Measured properties

composition & method & cell volume \\
\hline
SrFeO3 (Pm-3m, Z = 1) & experiment & 57.07 Å³, or 11.41 Å³ per atom \\
Al2Cu (I4/mcm, 12 atoms per cell, diffraction) & experiment & 179.5 Å³, or 14.96 Å³ per atom \\
VF3 (R-3c, hexagonal axes, Z = 6) & experiment & 310.8 Å³, or 12.95 Å³ per atom \\
CaHCl (P4/nmm, 6 atoms per cell, diffraction) & experiment & 101.8 Å³, or 16.96 Å³ per atom \\
LiCaAlF6 (P-31c, Z = 2, diffraction) & experiment & 209.4 Å³, or 11.63 Å³ per atom \\
MoS2 (3R, R3m, hexagonal axes, 9 atoms per cell, X-ray diffraction) & experiment & 159 Å³, or 17.67 Å³ per atom \\
BaSnO3 (perovskite, Pm-3m, Z = 1) & experiment & 68.92 Å³, or 13.78 Å³ per atom \\
Mg7P6H4O24 (P-1, Z = 1, 296 K, diffraction) & experiment & 416.7 Å³, or 10.16 Å³ per atom \\